Formula; Symmetry; Case; Method; Remark; net spin moment [μB/atom]; observed
U2IrC2 (uranium iridium carbide); I4/mmm; -; r2SCAN; -; 0.53; -
CsDyCdTe3 (cesium dysprosium cadmium telluride); Cmcm; -; r²SCAN+rVV10; 4f moments left out; 0.00; -
VFe intermetallic; I4/mcm; -; PBEsol; -; 0.18; VFe (Pm-3m): net moment = 0.41 μB/atom (roughly)
ScPtCo2; P4/mmm; spins up-up-down-down; WC; -; 0.00; -
MnAgCu2 intermetallic; R-3m; at 10 GPa; PBEsol; -; 0.00; -
Co3Ge (cobalt germanide); P63/mmc; -; r2SCAN; the magnetic order is undecided; 1.09; -
V4MoMn; P4/mmm; -; r2SCAN; -; 0.00; -
RbGdSe2 (rubidium gadolinium selenide); R-3m; -; r2SCAN; -; 0.00; -
LaY2In; I-4m2; -; r2SCAN; -; 0.42; -
AmMoO5 (americium molybdenum oxide); P21/c; -; r2SCAN; -; 0.71; -
TlAgCdTe2 (thallium silver cadmium telluride); Pnma; -; r²SCAN+rVV10; -; 0.00; -
TiGeTe4; P2/m; -; r²SCAN+D4; -; 0.00; -
ZnSnN2; Pmc21; -; HSE06; -; 0.00; -
ScIn3O3 (scandium indium oxide); P3; -; r2SCAN; -; 0.00; -
Co2PdPt; P4/mmm; -; optB86b-vdW; -; 1.11; -
Heusler Ru2MnSi; -; -; AM05; in its own antiferromagnetic order; 0.00; -
Ti4N5 (titanium nitride); I4/m; -; r2SCAN; -; 0.00; -
Tl2MoF5 (thallium molybdenum fluoride); C2/c; -; HSE06; -; 0.00; -
ThHf2N4; Cmcm; -; r2SCAN; -; 0.00; -
TiV2Fe3 intermetallic; P4/mmm; -; r2SCAN; -; 0.34; -
CsTlRu2O8; C2/m; -; r2SCAN; -; 0.00; -
LaFe2Al2B (lanthanum iron aluminum boride); P4/mmm; -; r2SCAN; -; 0.00; -
MnIn intermetallic; Pm-3m; -; r2SCAN; not the ground state; 0.00; -
Mn2FeSi (manganese iron silicide); F-43m; -; HISS; "not the ground state; doubtful: the cell isn't fully relaxed"; 2.75; -